Rn's first ionization potential is 1037 kJ/mol.

The element Po has a first ionization potential of 812 kJ/mol.

Tables give the first ionization potential of Cm as 578 kJ/mol.

The element Er has a first ionization potential of 589 kJ/mol.